DFT results

HSE06 hybrid DFT predicts that AlGaTe5 (space group I-4, #82) has a theoretical minimum direct energy gap of 1.92 eV and a theoretical band gap in the presence of spin-orbit coupling of 1.56 eV.
HSE06 hybrid DFT predicts that NpScLi2O6 (space group R3, #146) has a theoretical minimum direct energy gap of 2.94 eV, a theoretical band gap in the presence of spin-orbit coupling of 2.62 eV and a theoretical smallest direct gap including spin–orbit coupling (SOC) of 2.63 eV.
HSE06 hybrid DFT gives C7H11MnN2O4P (space group P21, #4) a theoretical minimum direct energy gap of 3.27 eV.
HSE06 hybrid DFT gives Cs2PBr5 (space group I4mm, #107) a theoretical minimum direct energy gap of 3.36 eV and a theoretical band gap in the presence of spin-orbit coupling of 3.07 eV.
HSE06 hybrid DFT gives LiV3Co4Sb4 (space group I-42m) a theoretical minimum direct energy gap of 1.68 eV, a theoretical band gap in the presence of spin-orbit coupling of 1.22 eV and a theoretical smallest direct gap including spin–orbit coupling (SOC) of 1.65 eV.
HSE06 hybrid DFT predicts that UEuBr6 (space group C2/c, #15) has a theoretical minimum direct energy gap of 1.30 eV.
Measurements on GaInZnO4 (R-3m) find a band gap of 3.27 eV (powder, optical gap) and a band gap of 3.5 eV (single crystal). HSE06 hybrid DFT gives GaInZnO4 (space group R3m, #160) a theoretical minimum direct energy gap of 3.01 eV and a theoretical band gap in the presence of spin-orbit coupling of 3.00 eV.
HSE06 hybrid DFT predicts that RuMg6O8 (space group Fm-3m, #225) has a theoretical minimum direct energy gap of 2.08 eV.